{"formula": "rhombohedral K4ZnBi2", "sg": "R-3m", "xc": "HSE06", "calculated minimum direct band gap [eV]": 1.03}
{"formula": "hexagonal lithium cadmium borate (LiCdBO3)", "sg": "P-6", "xc": "HSE06", "calculated minimum direct band gap [eV]": 4.16, "density [g cm⁻³]": 4.53, "formation energy with respect to competing phases [meV/atom]": -35, "expt.": "density 4.5 g/cm³ (hexagonal, single crystal)"}
{"formula": "AcScO3", "sg": "Pnma", "xc": "r2SCAN", "calculated minimum direct band gap [eV]": 4.57}
{"formula": "rhombohedral Ca3LaBi3", "sg": "R3c", "xc": "r2SCAN+rVV10", "calculated minimum direct band gap [eV]": 0.77}
{"formula": "VMoSeS3", "sg": "P3m1", "xc": "HSE06", "calculated minimum direct band gap [eV]": 1.11}
{"formula": "beta-TaON", "sg": "P21/c", "xc": "HSE06", "calculated minimum direct band gap [eV]": 3.36, "expt.": "smallest direct gap 2.67 eV (powder, optical)"}
{"formula": "rhombohedral PbMgF6", "sg": "R-3", "xc": "r2SCAN", "calculated minimum direct band gap [eV]": 4.07}
{"formula": "Li4(BH4)Cl3", "sg": "Cc", "xc": "HSE06", "calculated minimum direct band gap [eV]": 7.65}
{"formula": "cubic Cs2PdF6", "sg": "Fm-3m", "xc": "PBE", "calculated minimum direct band gap [eV]": 2.33}
{"formula": "cubic perovskite lithium barium fluoride", "xc": "r2SCAN0", "calculated minimum direct band gap [eV]": 10.00, "density [g cm⁻³]": 5.37, "formation energy with respect to competing phases [meV/atom]": -17, "expt.": "optical gap 10.08 eV (single crystal, VUV absorption edge), density 5.2 g/cm³"}
{"formula": "Cs2AgI", "sg": "Fm-3m", "xc": "r2SCAN+rVV10", "calculated minimum direct band gap [eV]": 2.35}
{"formula": "orthorhombic RuSi2", "sg": "Cmce", "xc": "HSE06", "calculated minimum direct band gap [eV]": 1.14}
{"formula": "tetragonal SnIF", "sg": "P4/nmm", "xc": "r2SCAN", "calculated minimum direct band gap [eV]": 2.02}
{"formula": "rhombohedral Li2Y2CdTe5", "sg": "R3m", "xc": "HSE06", "calculated minimum direct band gap [eV]": 2.03, "density [g cm⁻³]": 5.01, "formation energy with respect to competing phases [meV/atom]": 27}
{"formula": "RbFeSe2", "sg": "C2/c", "xc": "HSE06", "calculated minimum direct band gap [eV]": 2.34}
{"formula": "SnNOF5", "sg": "Cc", "xc": "HSE06", "calculated minimum direct band gap [eV]": 5.10}
{"formula": "monoclinic PtGeAs", "sg": "P2_1/c", "xc": "HSE06", "calculated minimum direct band gap [eV]": 0.51, "calculated E_gap with SO coupling [eV]": 0.20, "density [g cm⁻³]": 10.55}
{"formula": "monoclinic NaLiI3", "sg": "C2/m", "xc": "r2SCAN+rVV10", "calculated minimum direct band gap [eV]": 2.34}
{"formula": "orthorhombic Sr3MgPbSn", "sg": "Pmc2_1", "xc": "HSE06", "calculated minimum direct band gap [eV]": 0.20, "formation energy with respect to competing phases [meV/atom]": 29}
{"formula": "tetragonal zinc tetracyanonickelate (ZnNi(CN)4)", "sg": "P4/nmm", "xc": "HSE06", "calculated minimum direct band gap [eV]": 4.36}
{"formula": "NaB2F7", "sg": "C2", "xc": "PBE", "calculated minimum direct band gap [eV]": 7.92}
{"formula": "rhombohedral Cs2Ta3I6Cl3", "sg": "R-3", "xc": "HSE06", "calculated minimum direct band gap [eV]": 1.91, "calculated E_gap with SO coupling [eV]": 1.81}
{"formula": "rhombohedral Na2BiCuCl6", "sg": "R3", "xc": "r2SCAN", "calculated minimum direct band gap [eV]": 2.45}
{"formula": "orthorhombic MnSnF4", "sg": "Fdd2", "xc": "r2SCAN+U+rVV10", "calculated minimum direct band gap [eV]": 4.32}
{"formula": "3R-tungsten diselenide", "xc": "HSE06", "calculated minimum direct band gap [eV]": 2.01, "expt.": "WSe2 (2H, P63/mmc): smallest direct gap 1.73 eV"}
{"formula": "orthorhombic calcium orthostannate (Ca2SnO4)", "sg": "Pbam", "xc": "HSE06", "calculated minimum direct band gap [eV]": 4.57, "expt.": "band gap 5.05 eV"}
{"formula": "tetragonal Zn2SeBr2", "sg": "I-4m2", "xc": "HSE06+D3", "calculated minimum direct band gap [eV]": 3.48, "density [g cm⁻³]": 4.76, "formation energy with respect to competing phases [meV/atom]": 10}
{"formula": "monoclinic FeBr2·2H2O", "sg": "C2/m", "xc": "r2SCAN+U+rVV10", "calculated minimum direct band gap [eV]": 3.48}
{"formula": "MgCN2", "sg": "R3m", "xc": "HSE06", "calculated minimum direct band gap [eV]": 5.20}
{"formula": "Cs2ThCl6", "sg": "Fm-3m", "xc": "r2SCAN0", "calculated minimum direct band gap [eV]": 7.62, "density [g cm⁻³]": 3.71, "formation energy with respect to competing phases [meV/atom]": 16}
{"formula": "tetragonal K4BaP2S", "sg": "I4/mcm", "xc": "r2SCAN", "calculated minimum direct band gap [eV]": 1.18}
{"formula": "HP3-silicon disulfide", "xc": "HSE06", "calculated minimum direct band gap [eV]": 4.15}